DFT results

- Na₂AgSb (space group Cmcm), temperature: 300: Boltzmann equation in PET-MAD, on a structure that the potential relaxed and DFT didn't coherence (tunnelling) conductivity normalised to total κ_L at 300 K (BTE, MLIP force constants) 8.69 %, τ_4ph⁻¹/τ_tot⁻¹ for heat-carrying phonons at T = 300 K (machine-learned potential, Boltzmann equation) 12.3 %, phonon MFP at 50% of cumulative κ_L at 300 K from the Boltzmann transport equation with an MLIP 16.7 nm, MLIP lattice thermal conductivity in the a direction at 300 K from the phonon BTE 0.93 W/m-K, MLIP-BTE κ_l ∥ b at 300 K 1.21 W/m-K, κ_L along c at 300 K (MLIP-BTE) 1.76 W/m-K
- Sc₅C (space group C2/m): r2SCAN formation energy from the elements -0.2 eV/atom
- (NH4)2SiF6 (space group Fm-3m): rev-vdW-DF2 volume per atom 10 Å3/atom; vs experiment: (NH4)2SiF6 (P63mc): volume = 8.50 Å³/atom (290 K, diffraction)
- Li₇TaO₆ (space group R3), substitutional chlorine impurity at the oxygen site, Wyck. 9b, frac. coords. 0.06 0.35 0.93: HSE06 ε(+1/0) − E_v 5.14 eV, E_c − ε(+1/0) 0.95 eV
- C₃₀H₂₂Fe₂N₄O₄ (space group P1̄): r²SCAN+rVV10 E above hull 278 meV atom⁻¹, cohesive energy per atom 5.26 eV/atom, density 1.71 g cm⁻³
- Ge₃W₄S₁₁ (space group P3̄): r²SCAN+rVV10 density 6.10 g cm⁻³, energy relative to the most stable decomposition products 20 meV atom⁻¹, cohesive energy per atom 5.11 eV/atom
- α-GeS: r²SCAN's bands fitted to HSE06's (with spin-orbit coupling) energy gap E_g of the band structure used, at the HSE06+SOC level 1.68 eV
- scheelite-type LiScF₄: HSE06 with independent particles V_d (HSE06 bands) 83.4, independent-particle optical dielectric constant from the HSE06 band structure 2.27, linear absorption coefficient at a wavelength of 193 nm from HSE06 hybrid-functional bands 0 per μm
- BeCu2 (space group I4/mmm): PET-OMat-S (machine-learned potential) min. optical phonon freq. at Γ (imag. as negative) 176.1 cm⁻¹
- In7GeO12 (space group R-3): r2SCAN bulk modulus K 167 GPa
- Na₄FeO₃ (space group Cc): DD-RSH-CAM calculated widest gap in the density of states around E_F 2.052 eV, calculated occupied-unoccupied gap 2.052 eV, highest spin moment of any atom 3.712 Bohr magnetons
- La2MgAlO6 (space group R-3): r2SCAN formation energy from the elements -3.3 eV/atom
- MgCu₆Zn₅ (space group Cmmm): r2SCAN optical reflectivity R at 450 nm 44 %, optical reflectivity R at 550 nm 72 %, optical reflectivity R at 633 nm 93 %, optical reflectivity R at 650 nm 94 %
- AuTi₂S₄ (space group Fd3̄m): r2SCAN elastic shear modulus 27.3 GPa, tensile modulus 75.0 GPa, Poisson's ratio 0.37, density 5.18 g cm⁻³, bulk modulus of elasticity 97.6 GPa, elastic anisotropy index Aᵁ 0.38
- In₂NAs (space group P3m1): AM05 D(E) averaged from about 0.2 eV below to about 0.2 eV above E_F 0.176 states/eV per atom, mean Fermi velocity ⟨v_F⟩ 3.845 10⁵ m/s
- TiFeRhIn (space group F4̄3m): r2SCAN free-carrier plasma frequency 1.71 eV, root-mean-square Fermi velocity 1.71 ×10⁵ m/s, product of electrical resistivity ρ and carrier mean free path λ 32.5 ×10⁻¹⁶ Ω m²
- Sc₄Ir₂ZnGa (space group R3̄m): r2SCAN (remark: metallic, and in good metals electrons carry most of the heat) Pugh ratio (K/G) 2.44, longitudinal speed of sound 4.89 km/s, v_t 2.52 km/s, mean sound speed 2.82 km/s, Debye temperature θ_D 323 K, κ_ph,min 0.82 W/m-K
- NbCo₉Al₂ (space group P4/mmm): r2SCAN Nb atomic magnetic moment μ(Nb) -0.20 Bohr magnetons, Al atomic magnetic moment μ(Al) -0.05 Bohr magnetons
- Ni₆Sn₂C (space group Fm3̄m), face: (1 0 0): a learned potential, on slabs that it relaxed and DFT didn't average surface energy of the equilibrium crystal shape from slabs relaxed with a machine-learned potential rather than DFT 1.63 J/m2, percentage area of the dominant form in the equilibrium habit, from slabs optimised with a machine-learned interatomic potential and not DFT 74 %, equilibrium crystal shape (ECS) flatness (slabs relaxed by ML potential, not DFT) 1, Wulff shape elongation (MLIP-relaxed slabs, no DFT relaxation) 1, Wulff particle sphericity Ψ (surface slabs relaxed by a machine-learning force field, not DFT) 0.92, Wulff area fraction of {100} from slabs relaxed with a machine-learned potential and not with DFT 10 %
- LaY3In4 (space group Pmma): r2SCAN average Bader volume per La atom 25.6 Å^3, average Bader volume per Y atom 18.9 Å^3, average Bader volume per In atom 34.4 Å^3
- Na₂Ba₂B₁₀O₁₇(OH)₂ (space group C2), mobile electrons: HSE06 + spin-orbit coupling maximum power factor per unit relaxation time (PF/τ) at 300 K 3.3 ×10¹⁰ W/(m K² s), maximum power factor per unit relaxation time (PF/τ) at 600 K 8.8 ×10¹⁰ W/(m K² s), maximum power factor per unit relaxation time (PF/τ) at 900 K 15 ×10¹⁰ W/(m K² s)
- BaAu₂As₂ (space group P2₁/m): r2SCAN first-neighbor distance r(Au–As) 2.63 Å, first-neighbor distance r(Ba–Au) 3.33 Å
- Co₂CuAl₃ (space group P4/mmm), +0.75% isotropic strain within the (100) plane: HSE06 D(E) averaged from about 0.2 eV below to about 0.2 eV above E_F 0.255 states/eV per atom, strain energy 1.011 meV atom⁻¹, average in-plane stress (tensile positive) 2.082 GPa
- Hf2TiN2 (space group C2/m): r2SCAN bulk modulus K 218 GPa
- Sc5Si2Te2, (001) film, about 11 Å thick (on the ordered crystal's own axes), with La for the outermost Sc: HSE06 calculated VBM–CBM gap 0.0 eV
- Au: r2SCAN bulk modulus K 154 GPa; vs experiment: bulk modulus = 180 GPa (fcc)
- ZnTcO₃F₃ (space group R3): r²SCAN+rVV10 magnetic moment per atom 0.0 Bohr magnetons per atom
- A15 Nb₃Bi: r2SCAN EFG V_zz (Nb) -0.44 ×10²¹ V/m², quadrupole asymmetry parameter for niobium 0.00, magnitude of the Nb quadrupole coupling constant 3.41 MHz, highest-frequency Nb NQR line 0.569 MHz, EFG V_zz (Bi) 0.00 ×10²¹ V/m²
- Sc₂Rh₄Ni₂BC (space group P4/mmm), superlattice period 1 + 1: r2SCAN density 8.230 g cm⁻³, mean nearest-neighbour (NN) spacing 2.137 Å, lattice parameter a 4.092 Å, unit cell dimension c 7.732 Å, average distance from B to its 6 nearest neighbors 2.026 Å, average distance from C to its 6 nearest neighbors 1.990 Å
- BaPd₂Au (space group R3̄m): r2SCAN Ba 5p electron count per atom (filled states) 6.0, centre of gravity of the occupied Ba 5p states with respect to the Fermi energy -13.70 eV, Pd 4d electron count per atom (filled states) 9.5, centre of gravity of the occupied Pd 4d states with respect to the Fermi energy -2.43 eV, Au 5d electron count per atom (filled states) 9.8, centre of gravity of the occupied Au 5d states with respect to the Fermi energy -4.44 eV
- hexagonal Co₂Ge, nonmagnetic calculation: r2SCAN density 9.45 g cm⁻³, cohesive energy per atom 4.32 eV/atom, D(E_F) 0.867 per eV per atom; vs experiment: Co2Ge (hexagonal, P63/mmc): density = 8.91 g/cm³ (theoretical)
- Hg₄SSe₂Te (space group R3m), +1.5% isotropic strain within the (101̄0) plane: Stillinger-Weber (force field) strain energy 2.897 meV atom⁻¹, average in-plane stress (tensile positive) 1.080 GPa